Calculated properties

| compound | symmetry | system | theory | remark | result | measured |
|---|---|---|---|---|---|---|
| Li4Nb3V3Sb2O16 | Cm, no. 8 | - | r²SCAN+U shifted to the HSE06 gap | - | refractive index at 589 nm for light polarized at 44° to a 2.16; refractive index (589 nm, 43° from c) 2.28; refractive index n along [010] at λ = 589 nm 2.78 | - |
| Cd2Ti2SnO8 | C2/m, no. 12 | - | PBEsol | - | frequency of the lowest Γ-point optical mode (negative values denote imaginary frequencies) 55.46 cm^-1; average high-frequency dielectric constant 5.135; orientationally averaged refractive index in the long-wavelength limit 2.266 | - |
| ordered InAs0.5P0.5 | P-4m2, no. 115 | (100) surface, InAs termination above InP and, on the other side, InP termination above InAs | r²SCAN+rVV10 | - | avg. surface energy γs 0.76 J/m²; mean tensile surface stress averaged over in-plane directions 0.5 N/m | - |
| Hf on CdZnTe2(110) | - | - | r²SCAN with HSE06 band edges | this method failed a lab check: a barrier's change between two contacts on one III–V crystal; this method failed a lab check: a barrier's change between two nitrides or other such compounds on Si or Ge | φBn 0.39 eV; φBp 1.09 eV | - |
| Ba4SbTe2Br | I4/mmm, no. 139 | - | r²SCAN+D3(BJ) | - | ΔEf -2.00 eV atom⁻¹ | - |
| bixbyite Sc2O3 | - | point defect Si_{O} | HSE06 | further charges may be stable | trap level Et − Ev (-/2-) 4.95 eV; trap depth Ec − Et (-/2-) 0.76 eV | - |
| LaOBr | P4/nmm, no. 129 | - | DSH | - | theoretical min. direct gap 6.354 eV | optical gap = 5.35 eV (powder, diffuse reflectance edge) |
| Zr6AlTe2 | P31m | neutral Al interstitial, 27-atom cell, from the pure elements | PBEsol | - | energy of formation 2.63 eV | - |
| Hf2RuPdBi2 | I-42d, no. 122 | point defect Vac_{Pd}, in the growth regime where the defect forms most readily | r²SCAN with HSE06 band edges | - | defect formation energy E^f for a mid-gap Fermi level 1.26 eV | - |
| TiIrRhIn | I-4m2, no. 119 | - | optB88-vdW | - | average volume per atom 16.1 Å^3/atom | - |
| Sr3AlAs3 | Cmce | As on Al's site | HSE06 | - | trap level Et − Ev (2+/+) 0.45 eV; trap depth Ec − Et (2+/+) 1.14 eV; trap level Et − Ev (+/0) 0.69 eV; trap depth Ec − Et (+/0) 0.89 eV; trap level Et − Ev (0/-) 1.26 eV; trap depth Ec − Et (0/-) 0.32 eV | - |
| pirquitasite (Ag2ZnSnS4) | I-4, no. 82 | - | r2SCAN | - | average static dielectric constant 9.7; mean polar phonon frequency 33 meV; average phonon energy ⟨ħω⟩ 22 meV | - |
| SrB4O6F2 | P-1, no. 2 | - | r2SCAN | - | elastic modulus c44 7.2 GPa; elastic modulus c55 8.3 GPa; elastic modulus c66 71.2 GPa; elastic modulus c14 -9.7 GPa; elastic modulus c15 4.3 GPa; elastic modulus c16 -28.3 GPa | - |
| Ag3Cd2Cl8 | C2/m, no. 12 | - | r²SCAN+rVV10 | - | magnetic moment per atom 0.00 Bohr magnetons per atom | - |
| Er3CrS6 | Pnnm, no. 58 | for T = 600 K | r2SCAN | - | κ-weighted median phonon group velocity for transport along the least conductive direction 1.6 km s⁻¹; median relaxation time τ of the heat carriers in the most thermally resistive direction 7.1 ps | - |
| Sr2MgBiSb | Cmc2_1, no. 36 | - | r²SCAN and r²SCAN+rVV10 | signs depend on the cell's orientation | electro-optical coefficient r23 1.38 pm/V; electro-optical coefficient r42 0.79 pm/V; electro-optical coefficient r51 -0.58 pm/V; electro-optical coefficient r33 -0.56 pm/V; electro-optical coefficient r13 -0.04 pm/V | - |
| Ca2Mg2Cu6Zn9 | R-3m | (02-21) surface | r2SCAN | - | surface formation energy 1.18 J/m² | - |
| HoFeTeO6 | P-31c, no. 163 | - | r²SCAN+U | - | average volume per atom 12.3 Å^3/atom | - |
| ordered Ta1.5Nb2.5Pt | Amm2, no. 38 | [010]–[100] shear strain: +3.6% | PET-MAD-S 1.6 (machine-learned potential) | - | frequency of the lowest Γ-point optical mode (negative values denote imaginary frequencies) 28.50 cm^-1 | - |
| CeAgTeS | R-3m, no. 166 | - | r²SCAN+rVV10 | - | width of the fully spin-polarized energy window below the VBM 0.93 eV; energy of the other spin channel's band edge above the conduction band minimum 0.50 eV | - |
| sulvanite-type Cu3TaSe4 | - | - | HSE06, on the structure from r²SCAN+rVV10, of the electrons alone, at long wavelengths | - | index of refraction calculated with HSE06 2.479; birefringence Δn calculated with HSE06 0.000 | - |
| Lu3Ni6Si2 | Im-3m, no. 229 | - | r2SCAN | - | number of interstitial electrons per formula unit 0.15 | - |
| ordered Sn0.8Ge0.2Te | R-3m, no. 166 | - | r²SCAN+rVV10 | - | bulk modulus (K) 48.4 GPa | Sn0.8Ge0.2Te (alloy, Fm-3m): bulk modulus = 36.89 GPa (diamond-anvil synchrotron X-ray diffraction at room temperature) |
| BaAg2O2 | I4_1/amd, no. 141 | point defect K_{Ba} | r²SCAN with HSE06 band edges | - | trap level Et − Ev (0/-) 0.06 eV; trap depth Ec − Et (0/-) 3.00 eV | - |
| LiNbTe2 | P6_3/mmc, no. 194 | point defect Zr_{Nb}, 1 out of 8 | PBEsol | - | substitution energy -1.08 eV | - |
| AgCu2Al4 | I4mm, no. 107 | (100) surface, 4.1 Å thick layer | HSE06 | doubtful: the cell's symmetry or starting geometry may have kept it from a lower structure | electronic DOS in a window of about ±0.2 eV centered on the Fermi energy 0.270 states/eV per atom | - |
| Zn2In2As2SeS | Pm, no. 6 | [100]–[010] shear strain: +2.25% | r2SCAN | - | optical absorption threshold at 10 per micron 2.396 eV; reflectivity R(λ = 589 nm) 28.52 %; refractive index at a wavelength of 589 nm 3.271; extinction coefficient k at 589 nm 0.253; refractive index at a wavelength of 193 nm 1.740; extinction coefficient k at 193 nm 2.200 | - |
| BiSc4Te3 | Cmmm | - | r²SCAN+rVV10 | - | D(EF) 0.64 per eV per atom | - |
| InGaAl2N4 | Amm2, no. 38 | (001) plane strained biaxially by -0.5% | LAK | - | theoretical min. direct gap 2.502 eV | - |
| LuCu2O4 | I4_1/a, no. 88 | (110) surface, O termination above Lu | r2SCAN | - | electron work function 5.40 eV | - |
| cubic NaF(100) on a cubic CdSe(110) substrate, lattice match 3 | - | - | r²SCAN+rVV10 with HSE06 band edges | - | barrier height for holes going from the film to the substrate -3.78 eV; barrier height for electrons going from the substrate to the film 3.67 eV | - |
| CuInTe2 | Pmn2_1, no. 31 | for T = 300 K | r²SCAN+rVV10 | - | median heat-carrier MFP 110 nm; median speed of heat-carrying phonons 1.7 km s⁻¹; thermal-conductivity-weighted median phonon lifetime 65 ps | - |